Calculated properties

formula  symmetry  case  theory  remark  result  measured
trigonal V2Mo2STe7  P3m1  under uniaxial strain of +1% in the [0001] direction, other dimensions fixed  PBEsol+DMFT  -  coefficient of the T-linear term in the electronic heat capacity 47.11 mJ/(mol K²)  -
tetragonal AuPt4Pd  P4/mmm  -  r²SCAN  -  distance to the convex hull 56 meV atom⁻¹; atomization energy per atom 5.02 eV atom⁻¹; DOS at EF 1.31 per eV per atom; bare electronic specific heat coefficient γ 18.48 mJ/(mol K²); density 19.25 g/cm³; SOC-corrected formation energy 0.012 eV atom⁻¹  -
C40 tantalum disilicide (TaSi2)  P6_222  -  r²SCAN  -  vibrational entropy at 50 K 2.7 J/(mol K); vibrational entropy at 100 K 15.0 J/(mol K); vibrational entropy at 200 K 45.0 J/(mol K); vibrational entropy at 298 K 69.0 J/(mol K); vibrational entropy at 600 K 117.6 J/(mol K); vibrational entropy at 1000 K 154.8 J/(mol K)  standard entropy = 75.3 J/(mol K) (hexagonal, 298 K)
cubic ordered Mg0.25Hg0.75Se  P-43m  -  r2SCAN+rVV10  -  vibrational entropy at 50 K 24.2 J/(mol K); vibrational entropy at 100 K 45.4 J/(mol K); vibrational entropy at 200 K 74.6 J/(mol K); vibrational entropy at 298 K 93.2 J/(mol K); vibrational entropy at 600 K 127.4 J/(mol K); vibrational entropy at 1000 K 152.6 J/(mol K)  -
L12 trinickel silicide (Ni3Si)  -  -  r2SCAN, harmonic  -  upper bound over lower bound of the lowest forbidden phonon frequency range (DFT-r2SCAN, 1 if there is none) 1; ZPVE (r²SCAN) 43.4 meV atom⁻¹; DFT (r2SCAN) vibrational entropy at T = 298 K 100.0 J/(mol K)  -
cubic perovskite lanthanum titanium trioxide (LaTiO3)  -  -  r²SCAN  -  distance to the convex hull 42 meV atom⁻¹; atomization energy per atom 6.91 eV atom⁻¹; DOS at EF 0.41 per eV per atom; bare electronic specific heat coefficient γ 4.85 mJ/(mol K²); density 6.41 g/cm³  -
orthorhombic Rh4CoCaP2  Immm  -  PBEsol+DMFT  -  coefficient of the T-linear term in the electronic heat capacity 15.096 mJ/(mol K²)  -
tetragonal Rh2LaSbAs  P4/nmm  -  r²SCAN  -  distance to the convex hull 0.0 meV atom⁻¹; atomization energy per atom 5.08 eV atom⁻¹; DOS at EF 0.52 per eV per atom; bare electronic specific heat coefficient γ 6.20 mJ/(mol K²); density 8.87 g/cm³; SOC-corrected formation energy -1.035 eV atom⁻¹  -
(0001)-oriented trigonal GaCo2Ge2 surface  P-3m1  film thickness 4.7 Å  PBEsol+DMFT  -  coefficient of the T-linear term in the electronic heat capacity 13.040 mJ/(mol K²)  -
orthorhombic Au5Cr  Cmmm  -  r²SCAN  -  distance to the convex hull 10 meV atom⁻¹; atomization energy per atom 3.49 eV atom⁻¹; DOS at EF 0.25 per eV per atom; bare electronic specific heat coefficient γ 3.48 mJ/(mol K²); density 16.69 g/cm³; SOC-corrected formation energy -0.064 eV atom⁻¹  -
tetragonal dimagnesium germanide (Mg2Ge)  P4/nmm  -  r²SCAN  -  lowest optical phonon frequency at Γ (imaginary shown as negative) 102.6 1/cm; directionally averaged linear coefficient of thermal expansion (CTE) at room temperature 21.92 ×10⁻⁶ K⁻¹; linear thermal expansion coefficient perpendicular to the c axis at room temperature 27.65 ×10⁻⁶ K⁻¹; linear expansion coefficient α∥c at room temperature 10.45 ×10⁻⁶ K⁻¹; Grüneisen coefficient at a temperature of 300 K 1.877; constant-pressure heat capacity (Cp) at room temperature 73.02 J/(mol K)  Mg2Ge (Fm-3m): linear thermal expansion coefficient = 15 10⁻⁶/K (300 K, quoted from Chung et al.), linear thermal expansion coefficient = 15 10⁻⁶/K (300 K), Grüneisen parameter = 1.38 (high-temperature value, thermal expansion), heat capacity = 16.62 cal/(mol K) (298 K)
amorphous Zr63Hf37 oxide  -  -  r2SCAN+rVV10  a learned potential made the glass  phonon entropy Sph (T = 300 K) 2.33 k_B per atom; energy of zero-point motion 67.9 meV atom⁻¹  -
Cr4GaAlC2  P-6m2  -  r2SCAN, harmonic  -  upper bound over lower bound of the lowest forbidden phonon frequency range (DFT-r2SCAN, 1 if there is none) 1.47; ZPVE (r²SCAN) 63.0 meV atom⁻¹; DFT (r2SCAN) vibrational entropy at T = 298 K 153.6 J/(mol K)  -
La2Cu4AlGe3  P-4m2  -  r²SCAN  -  distance to the convex hull 23 meV atom⁻¹; atomization energy per atom 4.44 eV atom⁻¹; DOS at EF 0.37 per eV per atom; bare electronic specific heat coefficient γ 8.7 mJ/(mol K²); density 7.14 g/cm³  -
HfTaCo  Fmmm  -  r²SCAN  -  distance to the convex hull 104 meV atom⁻¹; atomization energy per atom 6.52 eV atom⁻¹; DOS at EF 0.78 per eV per atom; bare electronic specific heat coefficient γ 5.52 mJ/(mol K²); density 14.2 g/cm³; SOC-corrected formation energy -0.186 eV atom⁻¹  -
tetragonal AlPd4Sc3  I4/mmm  -  r²SCAN  -  distance to the convex hull 26 meV atom⁻¹; atomization energy per atom 4.92 eV atom⁻¹; DOS at EF 0.53 per eV per atom; bare electronic specific heat coefficient γ 10.00 mJ/(mol K²); density 7.20 g/cm³  -
amorphous Si78La22 oxide  -  -  r2SCAN+rVV10  a learned potential made the glass  phonon entropy Sph (T = 300 K) 1.98 k_B per atom; energy of zero-point motion 93.8 meV atom⁻¹  -
tetragonal Sn6InMg  P4/mmm  -  r²SCAN  -  distance to the convex hull 183 meV atom⁻¹; atomization energy per atom 2.82 eV atom⁻¹; DOS at EF 0.51 per eV per atom; bare electronic specific heat coefficient γ 9.60 mJ/(mol K²); density 6.72 g/cm³; SOC-corrected formation energy 0.139 eV atom⁻¹  -
(010)-oriented orthorhombic RuTi3 surface  Cmcm  film thickness 4.4 Å  PBEsol+DMFT  -  coefficient of the T-linear term in the electronic heat capacity 16.752 mJ/(mol K²)  -
cubic Pt2HfMg  Fm-3m  -  GGA-PBEsol  -  lowest optical phonon frequency at Γ (imaginary shown as negative) 75.08 1/cm; directionally averaged linear coefficient of thermal expansion (CTE) at room temperature 9.940 ×10⁻⁶ K⁻¹; Grüneisen coefficient at a temperature of 300 K 2.156; constant-pressure heat capacity (Cp) at room temperature 98.40 J/(mol K); entropy at 298.15 K 166.44 J/(mol K)  -
hexagonal InPdSc  P-62m  -  r²SCAN  -  distance to the convex hull 0.0 meV atom⁻¹; atomization energy per atom 4.32 eV atom⁻¹; DOS at EF 0.71 per eV per atom; bare electronic specific heat coefficient γ 5.01 mJ/(mol K²); density 7.61 g/cm³  -
rhombohedral calcium nitride bromide (Ca2NBr)  R-3m  -  PET-OMAD-S (machine-learned potential)  -  directionally averaged linear coefficient of thermal expansion (CTE) at room temperature 16.75 ×10⁻⁶ K⁻¹; Grüneisen coefficient at a temperature of 300 K 1.527; constant-pressure heat capacity (Cp) at room temperature 92.16 J/(mol K); entropy at 298.15 K 115.68 J/(mol K)  -
orthorhombic Mn2B  Fddd  -  PBEsol+DMFT at 600 K with a fixed double counting, paramagnetic  -  paramagnetic DMFT band gap 0.0 eV; DMFT mass enhancement 1.74; Sommerfeld coefficient γ per formula unit from DMFT 10.4 mJ/(mol K²); largest equal-time local moment along one axis in DMFT 2.10 Bohr magnetons; long-lived local magnetic moment (DMFT) 0.62 Bohr magnetons  Mn2B (phase not stated): band gap = 0 eV (a metal, no gap), Sommerfeld coefficient = 13.761 mJ/(mol K²)
monoclinic IrY4SeS2  P2/m  -  r²SCAN  -  distance to the convex hull 45 meV atom⁻¹; atomization energy per atom 5.84 eV atom⁻¹; DOS at EF 0.66 per eV per atom; bare electronic specific heat coefficient γ 12.48 mJ/(mol K²); density 6.24 g/cm³; SOC-corrected formation energy -1.835 eV atom⁻¹  -